{"formula": "L12 ScAl3", "sg": "Pm-3m", "xc": "DFT-PBEsol", "lattice constant a [Å]": 4.073, "density [g/cm³]": 3.095, "mean distance to the nearest neighbour [Å]": 2.880, "measured": "a = 4.103 Å (L12 ordered cubic, 300 K), density 3.032 g/cm³ (X-ray density)"}
{"formula": "jacobsite (Mn ferrite)", "case": "start: r²SCAN", "xc": "G0W0 from r2SCAN", "splitting of the conduction edge between the spins by G0W0 from r2SCAN [eV]": 2.12, "splitting of the valence edge between the spins by G0W0 from r2SCAN [eV]": 0.58}
{"formula": "CaPb2Zr3O9", "sg": "P4mm", "xc": "DFT-HSE06", "calculated band gap [eV]": 3.73}
{"formula": "NaY4C2H", "sg": "R-3m", "xc": "r2SCAN+rVV10", "magnetic moment [μB/atom]": 0.10}